| compound | space group | case | method | calculated band gap [eV] | expt. |
|---|---|---|---|---|---|
| SbSBr | No. 62 | - | OFR2 | 1.78 | band gap 2.2 eV |
| Ca6Bi2S9 | No. 162 | - | r2SCAN+rVV10 | 2.70 | - |
| BaNi5Ge3 | No. 63 | - | HSE06 | 0.00 | - |
| HfWTi2O8 | Cmmm | (100) surface, 9.9 Å film | HISS | 0.00 | - |
| C12H10Cl2HgN2O4 | No. 2 | - | r2SCANh | 3.47 | - |
| HfTaTi3Ir | No. 160 | - | PBEsol | 0.00 | - |
| Ba4CuInS6 | No. 14 | - | HSE06 | 2.49 | - |
| Zr2HfN | No. 71 | - | HSE06 | 0.00 | - |